{"compound": "VPt2SSe5", "space_group": "P3m1", "method": "PBEsol+DMFT", "Sommerfeld parameter γ [mJ/(mol K²)]": 70.236}
{"compound": "MoGaAs", "space_group": "P4/nmm", "method": "PBEsol+DMFT", "Sommerfeld parameter γ [mJ/(mol K²)]": 0.723}
{"compound": "Ca3TeS2", "space_group": "P-3m1", "method": "r2SCAN+rVV10", "vibrational entropy at 50 K [J/(mol K)]": 15.0, "vibrational entropy at 100 K [J/(mol K)]": 58.2, "vibrational entropy at 200 K [J/(mol K)]": 136.2, "vibrational entropy at 298 K [J/(mol K)]": 190.8, "vibrational entropy at 600 K [J/(mol K)]": 291.6, "vibrational entropy at 1000 K [J/(mol K)]": 367.2}
{"compound": "Ni3In", "space_group": "Pm-3m", "method": "PBEsol+DMFT", "Sommerfeld parameter γ [mJ/(mol K²)]": 27.004, "observed": "Ni3In (P63/mmc): Sommerfeld coefficient 51.6 mJ/(mol K²) (with the phonons' share taken from Ni₃Sn, at a low temperature, from the heat capacity, on a sintered polycrystal)"}
{"compound": "BaNiSi", "space_group": "P4/nmm", "method": "PBEsol+DMFT", "Sommerfeld parameter γ [mJ/(mol K²)]": 4.794}
{"compound": "Ba3Y3ScTe8", "space_group": "R-3m", "method": "r2SCAN+rVV10", "E_above_hull [meV atom⁻¹]": 50, "cohesive energy [eV/atom]": 4.70, "DOS(EF) [per eV per atom]": 0.34, "bare linear specific-heat coefficient γb [mJ/(mol K²)]": 12.0, "D_calc [g/cm³]": 5.35, "formation energy E_f calculated with spin–orbit coupling (SOC) [eV/atom]": -1.763}
{"compound": "La5TaN6", "space_group": "C2/m", "method": "DFT-r2SCAN", "E_above_hull [meV atom⁻¹]": 40, "cohesive energy [eV/atom]": 6.18, "DOS(EF) [per eV per atom]": 0.25, "bare linear specific-heat coefficient γb [mJ/(mol K²)]": 7.0, "D_calc [g/cm³]": 8.05, "formation energy E_f calculated with spin–orbit coupling (SOC) [eV/atom]": -1.484}
{"compound": "CoPTe", "space_group": "Pmn2_1", "method": "PBEsol+DMFT", "Sommerfeld parameter γ [mJ/(mol K²)]": 1.326}
{"compound": "Ti6Al2N", "space_group": "I4/mmm", "method": "PBEsol+DMFT at 600 K with a fixed double counting", "percentage of magnetic-ion-derived states at the poorer edge of the DMFT gap Eg, reported as 0 if Eg is zero or set by a wide band [%]": 0.00, "electronic heat capacity coefficient by DMFT [mJ/(mol K²)]": 33.3}
{"compound": "NiPtAl2", "space_group": "Fm-3m", "system": "using the NiCuAl2 cell parameters", "method": "PBEsol+DMFT", "Sommerfeld parameter γ [mJ/(mol K²)]": 3.528}
{"compound": "CsNiS2", "space_group": "Immm", "method": "PBEsol+DMFT", "Sommerfeld parameter γ [mJ/(mol K²)]": 2.304}
{"compound": "VGe2", "space_group": "I4/mmm", "method": "PBEsol+DMFT", "Sommerfeld parameter γ [mJ/(mol K²)]": 3.648}